DFT results

r2SCAN gives F7 Na1 Yb2 (Cmm2) an E_above_hull of 57 meV/atom, an E_coh per atom of 4.99 eV atom⁻¹, a ρ of 4.93 g/cm^3 and a SOC-corrected formation energy of -3.884 eV atom⁻¹.
MACE-MPA-0 (machine-learned potential) predicts that MgNi5 (Cmmm) has a bulk modulus of 142 GPa.
r2SCAN gives In1 Pt1 Rh1 Sc1 (I-4m2) a CIELAB lightness of 77, a CIELAB a* (+ red, − green) of 2, a b* value of 8 and a chroma in the CIE L*a*b* colour space of 8.
r2SCAN+SOC predicts that θ-Al2Cu (I4/mcm) has a cell volume per atom of 14.4 Å^3/atom. Experiment gives it a volume of 14.96 Å³/atom (diffraction).
r2SCAN+rVV10 predicts that a self-trapped hole (STH) in C14H6K2O18Tb2 (P-1) has a trapping energy E_trap of 0.53 eV, a level position above the VBM of 1.35 eV and a structural distortion energy ΔE_dist of 0.82 eV.
HSE06 gives Ba2 Be1 Np1 S5 (Cmc2_1) a calculated energy band gap of 2.56 eV.
r2SCAN gives Mg2Rh3Sb (Cmmm) a volume-normalized absorption cross section of a small nanosphere in water (400–700 nm) of 18 μm²/μm³ and a volume-normalized absorption cross section of a small nanosphere in water (700–1350 nm) of 6.4 μm²/μm³.
r2SCAN+U gives Cr2MoSiO6 (P1) a depth of the opposite-spin VBM below the overall VBM of 2.02 eV and an energy separation between the spin-up and spin-down conduction band minima of 0.71 eV.
r2SCAN+U gives pyrochlore Tl2Mn2O7 a B/G of 2.20, a longitudinal elastic wave velocity (vl) of 6.06 km/s, a transverse sound velocity of 3.23 km/s, a mean acoustic wave velocity of 3.61 km/s, a Debye temperature (ΘD) of 481 K and a minimum lattice thermal conductivity of 1.4 W/m·K.
r2SCAN predicts that Ba1 Cd2 Na2 Sn2 (R-3m) has an Im ε_inter at ħω = 0.5 eV of 7.9, an Im ε_inter at ħω = 0.75 eV of 5.6, an Im ε_inter at ħω = 1 eV of 17, an Im ε_inter at ħω = 1.25 eV of 14, an Im ε_inter at ħω = 1.5 eV of 16 and an Im ε_inter at ħω = 2 eV of 17.
r2SCAN+rVV10 gives As2 La1 Sb1 (Cm) an Im ε_inter at ħω = 3 eV of 17 and an Im ε_inter at ħω = 5 eV of 11.
r2SCAN+U gives PbFe2(AsO4)2(OH)2 (C2/m) (at 300 K) a κL along a of 2.1 W/m·K, a lattice contribution to the b-axis thermal conductivity of 2.3 W/m·K and a κL along c of 1.8 W/m·K.
PBEsol predicts that V3Nb5 (P4/mmm) (on the lattice of V3Mo5) has a real refractive index (193 nm) of 0.978 and a 193 nm extinction coefficient of 2.943.
HSE06 gives Al6 Be5 O14 (P1) a calculated lowest direct bandgap of 7.60 eV.
r2SCAN gives Mg5Zn (Amm2) an Im ε_inter at ħω = 3 eV of 2.8 and an Im ε_inter at ħω = 5 eV of 0.55.
MACE-MPA-0 (machine-learned potential) gives GdTlSe2 (R-3m) a G_Hill of 21.14 GPa, a Young's modulus (Voigt–Reuss–Hill average) of 52.67 GPa, an elastic stiffness coefficient c11 of 65.55 GPa, an elastic stiffness coefficient c12 of 15.38 GPa, an elastic stiffness coefficient c13 of 21.43 GPa and an elastic stiffness coefficient c33 of 63.42 GPa.
r2SCAN predicts that In1 Sn1 Y2 (P2_1/m) has a partial DOS of Y 4d states at EF per eV and Y atom of 1.03, a partial DOS of In 5s states at EF per eV and In atom of 0.010, a partial DOS of In 5p states at EF per eV and In atom of 0.33, a partial DOS of Sn 5s states at EF per eV and Sn atom of 0.010 and a partial DOS of Sn 5p states at EF per eV and Sn atom of 0.21.
PBEsol gives F8 Hf1 In2 (C2/m) a cell volume per atom of 17.6 Å^3/atom.
r2SCAN+U+rVV10 predicts that Cl6 Co1 Cs2 K1 (Immm) has a root mean square displacement (RMSD) of Co along the crystallographic a axis at 298 K of 0.120 Å, an rms displacement u_rms of Co along [010] at T = 298 K of 0.119 Å, an rms thermal displacement of Co atoms parallel to c at 298 K of 0.118 Å, a root mean square displacement (RMSD) of Cl along the crystallographic a axis at 298 K of 0.200 Å, an rms displacement u_rms of Cl along [010] at T = 298 K of 0.204 Å and an rms thermal displacement of Cl atoms parallel to c at 298 K of 0.197 Å.
r2SCAN+rVV10 gives Nb1 S1 Se1 (R3m) an electric field gradient Vzz at Nb of -7.38 ×10²¹ V/m², an EFG asymmetry parameter η at the Nb site of 0.09, a Nb quadrupolar coupling magnitude of 57.1 MHz, a highest Nb NQR frequency of 9.51 MHz, an electric field gradient Vzz at Se of -8.08 ×10²¹ V/m² and an EFG asymmetry parameter η at the Se site of 0.07.
PBEsol gives tetragonal KN3 (-1% uniaxial strain along [100]) an elastic strain energy of 0.200 meV/atom and a σ (uniaxial, tension positive) of -0.397 GPa.
r2SCAN predicts that B2 O6 Pb1 Zr1 (R-3c) has an E_above_hull of 10 meV/atom, an E_coh per atom of 6.49 eV atom⁻¹, a ρ of 5.55 g/cm^3 and a SOC-corrected formation energy of -2.664 eV atom⁻¹.
PBEsol gives In1 N4 Sc2 Y1 (P4mm) an E_f of -1.43 eV atom⁻¹.
r2SCAN+rVV10 predicts that a Zr2Ni(101) [I4/mcm]/lanthanum borate (101) [Pnma] stack has a minimum distance across the interface d_min of 2.16 Å and an interfacial dipole energy of 1.72 eV.